Calculations on KHF2 in Fmm2 with r2SCAN yield a theoretical band gap E_g of 7.30 eV.
With r2SCAN, we obtain for ScGaAlN3 in P3m1, #156 (on the lattice of ScInAlN3) a theoretical band gap E_g of 1.76 eV.
With G0W0 with spin-orbit coupling, we obtain for PtSnS in Pca21 a theoretical band gap E_g of 1.04 eV.
With HSE06, we obtain for HAlO2 in Pmn21, #31 a theoretical band gap E_g of 8.02 eV.
Calculations on ordered Ge0.375Si0.625 in Amm2, #38 (+3% biaxial strain in the (001) plane) with PBEsol0 yield a theoretical band gap E_g of 1.18 eV.
Calculations on Na2LiYBi2 in P-4m2, #115 with HSE06 yield a theoretical band gap E_g of 1.70 eV.
With r2SCAN, we obtain for a ZrSiC2(11-20) slab in P3m1, #156 (8.2 Å film) (remark: doubtful: the cells may differ in a second way, such as a distortion that only some of them made, so their differences needn't come from the stated change) a theoretical band gap E_g of 0.59 eV.
Calculations on Zr3Nb2Si3B in P63/mcm, #193 with r2SCAN yield a theoretical band gap E_g of 0.00 eV.
Calculations on YTlSe2 in R-3m, #166 with GW (G₀W₀@PBE) yield a theoretical band gap E_g of 1.81 eV.
With DD-RSH-CAM with spin-orbit coupling, we obtain for LiLuS2 in R-3m a theoretical band gap E_g of 3.52 eV.
Calculations on Mg3NF3 in Pm-3m, #221 (+1.2% biaxial strain in the (111) plane) with GW (G₀W₀@PBE) yield a theoretical band gap E_g of 6.20 eV.
With r²SCAN+U, we obtain for MgWF6 in R-3, #148 a theoretical band gap E_g of 2.34 eV.
With HSE06@PBE, we obtain for ZnSiO3 in R-3c a theoretical band gap E_g of 4.53 eV.
With HSE06+D3, we obtain for Ga(NH3)H3 in R3m a theoretical band gap E_g of 5.46 eV.
With HSE06, we obtain for Al2SiO5 in P21/m, #11 a theoretical band gap E_g of 6.92 eV. In the lab, Al2SiO5 (Pnma) shows a band gap of 9.1 eV (single crystal, XPS valence edge plus core-level electron energy loss onset).
Calculations on HgAu2GeTe4 in I222, #23 with HSE06 yield a theoretical band gap E_g of 0.06 eV.
Calculations on In2AlN3 in P3m1, #156 (on the lattice of Ga2AlN3) with GLLB-SC yield a theoretical band gap E_g of 1.76 eV.
With r²SCAN+rVV10, we obtain for Th2ReN3 in Immm, #71 a theoretical band gap E_g of 0.00 eV.
With HSEsol, we obtain for RbCdP in P-6m2, #187 a theoretical band gap E_g of 0.83 eV.
With PBE0@PBE, we obtain for zinc blende ZnO (at 3 GPa) a theoretical band gap E_g of 3.23 eV. In experiments on ZnO (zinc blende, F-43m) at ambient pressure, the band gap is 3.27 eV.
Calculations on ordered Mg0.2Zn0.8O in R3m, #160 (-2.25% biaxial strain in the (0001) plane) with LDA yield a theoretical band gap E_g of 0.92 eV. When Mg0.2Zn0.8O (wurtzite, P63mc) is measured, the band gap is 3.58 eV (film, 300 K, UV-Vis transmittance and reflectance).
Calculations on Zr2TiSSe5 in Cm, #8 (at 4 GPa) with LDA yield a theoretical band gap E_g of 0.00 eV.
With PBEsol, we obtain for CuScO2 in P63/mmc, #194 (on the lattice of CuInO2) a theoretical band gap E_g of 2.35 eV. When unstrained CuScO2 (phase not stated) is measured, the band gap is 3.5 eV.
Calculations on HfVO4 in P4/mmm, #123 (at 3 GPa) with PBE yield a theoretical band gap E_g of 0.00 eV.
With PBE, we obtain for Ag2Mn3F12 in P-4m2, #115 a theoretical band gap E_g of 0.00 eV.
With HSE06, we obtain for LuCuZn3Te5 in P3m1 a theoretical band gap E_g of 1.22 eV.
Calculations on AuPO4 in C2/c with HSE06 yield a theoretical band gap E_g of 3.67 eV.
Calculations on Ge2H3I2Cl in P1, #1 with HSE06 yield a theoretical band gap E_g of 3.05 eV.
With r2SCAN, we obtain for LaLuFe2O6 in R32, #155 a theoretical band gap E_g of 0.00 eV.
Calculations on Li2InGaS4 in I-4, #82 with HSEsol yield a theoretical band gap E_g of 3.68 eV.
With r2SCAN, we obtain for Ir5In2GeB2 in P4/mbm a theoretical band gap E_g of 0.00 eV.
Calculations on Zn2SeTe in P-4m2 (at 6 GPa) with PBE0@PBE yield a theoretical band gap E_g of 2.83 eV. As measured, ZnSe0.5Te0.5 (alloy, F-43m) at ambient pressure has a band gap of 2.3 eV.